Calculated properties

cubic LaIr2 (Fd-3m) by r2SCAN => ZPE-induced relative change in equilibrium volume 0.20 % of volume, mean atomic volume Vat (T = 300 K) 19.19 Å^3/atom, density at room temperature 15.09 g cm⁻³, static bulk modulus B0 186 GPa, 0 K bulk modulus 184 GPa, 300 K bulk modulus 180 GPa [expt.: volume 18.92 Å³/atom (diffraction)]
rhombohedral YCo12B6 (R-3m) by r2SCAN => ZPE-induced relative change in equilibrium volume 0.73 % of volume, mean atomic volume Vat (T = 300 K) 9.88 Å^3/atom, density at room temperature 7.62 g cm⁻³, static bulk modulus B0 220 GPa, 0 K bulk modulus 214 GPa, 300 K bulk modulus 210 GPa